First-principles data

## RhF3 (rhodium(III) fluoride) in Pnma
HSE results
theoretical smallest valence-to-conduction band separation at the same k-point: 3.07 eV
theoretical band-gap energy (incl. SOC): 2.98 eV

## CrTcF6 in C2/m
HSE results
theoretical smallest valence-to-conduction band separation at the same k-point: 1.73 eV

## KTlIn2TeSe3 in P21
HSE results
theoretical smallest valence-to-conduction band separation at the same k-point: 2.48 eV

## SnEuI4 in C2/m
HSE results
theoretical smallest valence-to-conduction band separation at the same k-point: 2.49 eV

## CdMgPbCl6 in P-31c
HSE results
theoretical smallest valence-to-conduction band separation at the same k-point: 4.91 eV
theoretical band-gap energy (incl. SOC): 4.08 eV
theoretical SOC-corrected minimum direct gap: 4.09 eV

## Rb2LiCmI6 in Fm-3m
HSE results
theoretical smallest valence-to-conduction band separation at the same k-point: 4.02 eV
theoretical band-gap energy (incl. SOC): 3.66 eV

## jeppeite (potassium hexatitanate)
HSE results
theoretical smallest valence-to-conduction band separation at the same k-point: 4.57 eV
lab value: band gap 3.5 eV (powder)

## Ca2GeSe4 in P21
HSE results
theoretical smallest valence-to-conduction band separation at the same k-point: 2.43 eV
theoretical band-gap energy (incl. SOC): 2.34 eV

## LaAsTe in Pnma
HSE results
theoretical smallest valence-to-conduction band separation at the same k-point: 0.46 eV
theoretical band-gap energy (incl. SOC): 0.39 eV

## Tl3TaS4 in I-43m, on the r2SCAN+rVV10 structure
CAM-B3LYP results
theoretical smallest valence-to-conduction band separation at the same k-point: 5.86 eV
lab value: band gap 2.7 eV (optical absorption edge)

## Ta2MgO4 in Pnnm
HSE results
theoretical smallest valence-to-conduction band separation at the same k-point: 2.55 eV
theoretical band-gap energy (incl. SOC): 2.29 eV
theoretical density: 9.66 g/cm^3
formation energy ΔEcp relative to the most competing phases: 39 meV/atom

## cubic calcium zirconium trioxide
MS2 results
theoretical smallest valence-to-conduction band separation at the same k-point: 4.06 eV